DFT results

## CoNiO2 (R-3m), F substituting for O, 25% F
DFT-PBEsol results
remark: not the ground state
a-axis length: 2.866 angstrom
lattice parameter c: 15.97 angstrom
⟨d⟩ from the doped site to its 6 NNs: 2.297 angstrom
ΔV_atom/V_atom: 7.322 %

## rhombohedral CNNaO (R3m), under 7.5 GPa
DFT-r2SCAN results
a-axis length: 3.274 angstrom
lattice parameter c: 15.01 angstrom
mass per unit volume: 2.324 g/cc
average nearest-neighbour interatomic distance: 1.466 angstrom
d_min(C–first shell): 1.178 angstrom
first-shell C bond distance (max.): 1.221 angstrom
observed: CNNaO (F5_1 type, R3m) at ambient pressure: density 1.937 g/cm³; CNNaO (R3m) at ambient pressure: a = 3.576, c = 15.1 Å

## antiperovskite La3AlN (Pm-3m)
DFT-PBEsol results
a-axis length: 5.027 angstrom
mass per unit volume: 5.982 g/cc
average nearest-neighbour interatomic distance: 2.722 angstrom
average distance between Al and its 12 nearest neighbours: 3.555 angstrom
observed: a = 5.07 Å (cubic, nitrogen-deficient)

## rhombohedral BeSeTeZn (R3m), -2% equibiaxial strain in (0001)
DFT-PBEsol results
a-axis length: 3.896 angstrom
lattice parameter c: 19.63 angstrom
mass per unit volume: 5.423 g/cc
average nearest-neighbour interatomic distance: 2.308 angstrom
d_min(Se–first shell): 2.205 angstrom
first-shell Se bond distance (max.): 2.417 angstrom

## delafossite AgInO2 (R-3m)
DFT-PBEsol results
a-axis length: 3.275 angstrom
lattice parameter c: 18.83 angstrom
mass per unit volume: 7.255 g/cc
average nearest-neighbour interatomic distance: 2.093 angstrom
d_min(Ag–first shell): 2.066 angstrom
first-shell Ag bond distance (max.): 2.066 angstrom
observed: a = 3.277, c = 18.878 Å (diffraction)

## fcc Rh
DFT-PBEsol results
a-axis length: 3.780 angstrom
mass per unit volume: 12.65 g/cc
average nearest-neighbour interatomic distance: 2.673 angstrom
shortest interatomic distance: 2.673 angstrom
observed: a = 3.8 Å (fcc), density 12.41 g/cm³ (at STP)

## wurtzite CdS, +1.5% equibiaxial strain in (0001)
DFT-PBEsol results
a-axis length: 4.192 angstrom
lattice parameter c: 6.624 angstrom
mass per unit volume: 4.760 g/cc
average nearest-neighbour interatomic distance: 2.539 angstrom
d_min(Cd–first shell): 2.539 angstrom
first-shell Cd bond distance (max.): 2.541 angstrom
observed: unstrained CdS (greenockite, hexagonal, P63mc): density 4.82 g/cm³; unstrained CdS (hexagonal, P63mc): a = 4.137 Å

## L12 Pt3Sn (Pm-3m), at 8 GPa
DFT-PBEsol results
a-axis length: 3.964 angstrom
mass per unit volume: 18.77 g/cc
average nearest-neighbour interatomic distance: 2.803 angstrom
d_min(Sn–first shell): 2.803 angstrom
first-shell Sn bond distance (max.): 2.803 angstrom
volume change: -3.148 %
observed: Pt3Sn (L1_2, Pm-3m) at ambient pressure: a = 4.01 Å (298 K)

## fcc Cu, under 3 GPa
DFT-PBEsol results
a-axis length: 3.544 angstrom
mass per unit volume: 9.482 g/cc
average nearest-neighbour interatomic distance: 2.506 angstrom
d_min(Cu–first shell): 2.506 angstrom
first-shell Cu bond distance (max.): 2.506 angstrom
volume change: -1.689 %
observed: Cu (cubic, Fm-3m) at ambient pressure: density 8.92 g/cm³ (293 K); Cu (fcc, Fm-3m) at ambient pressure: a = 3.615 Å

## tetragonal PTa (I41md), under 8 GPa
DFT-PBEsol results
a-axis length: 3.278 angstrom
lattice parameter c: 11.13 angstrom
mass per unit volume: 11.77 g/cc
average nearest-neighbour interatomic distance: 2.484 angstrom
d_min(Ta–first shell): 2.484 angstrom
first-shell Ta bond distance (max.): 2.493 angstrom
observed: PTa (I41md) at ambient pressure: density 11.1 g/cm³; PTa (NbAs type, I41md) at ambient pressure: a = 3.319, c = 11.341 Å

## WMoS3Se (P3m1), Cl substituting for S (site 2 of 3), 16.7% Cl
PBE+D3(BJ) results
a-axis length: 3.173 angstrom
lattice parameter c: 12.47 angstrom
⟨d⟩ from the doped site to its 3 NNs: 2.582 angstrom
ΔV_atom/V_atom: 1.070 %

## hexagonal MoN (P63/mmc), Sb_Mo center (site 2 of 2), 6.25% Sb doping
DFT-PBE results
a-axis length: 2.876 angstrom
lattice parameter c: 11.60 angstrom
⟨d⟩ from the doped site to its 6 NNs: 2.400 angstrom
ΔV_atom/V_atom: 2.815 %

## hexagonal AlCTiW (P-6m2)
DFT-r2SCAN results
a-axis length: 3.007 angstrom
lattice parameter c: 13.64 angstrom
mass per unit volume: 8.419 g/cc
average nearest-neighbour interatomic distance: 2.278 angstrom

## epsilon-H2Zr (I4/mmm), under 4 GPa
DFT-PBEsol results
a-axis length: 3.495 angstrom
lattice parameter c: 4.266 angstrom
mass per unit volume: 5.942 g/cc
average nearest-neighbour interatomic distance: 2.047 angstrom
d_min(H–first shell): 2.047 angstrom
first-shell H bond distance (max.): 2.133 angstrom
observed: H2Zr (I4/mmm) at ambient pressure: density 5.6 g/cm³ (298 K); H2Zr (body-centred tetragonal, I4/mmm) at ambient pressure: a = 3.522, c = 4.449 Å (powder, X-ray diffraction)

## monoclinic GeSi2Sn (Pm), Pb_Sn center (next to 3 Ge and 1 Si), +1.5% biaxial strain in the (010) plane ({11-20} of the parent hexagonal lattice), 25% Pb doping
DFT-PBE results
a-axis length: 7.239 angstrom
b: 4.112 angstrom
lattice parameter c: 7.274 angstrom
⟨d⟩ from the doped site to its 4 NNs: 2.666 angstrom
ΔV_atom/V_atom: 0.455 %

## α-AlF3 (R-3c), +1.5% equibiaxial strain in (0001)
DFT-PBEsol results
a-axis length: 5.020 angstrom
lattice parameter c: 12.45 angstrom
mass per unit volume: 3.079 g/cc
average nearest-neighbour interatomic distance: 1.809 angstrom
d_min(Al–first shell): 1.809 angstrom
first-shell Al bond distance (max.): 1.809 angstrom
observed: unstrained AlF3 (R-3c): a = 4.925, c = 12.448 Å (diffraction), density 3.2 g/cm³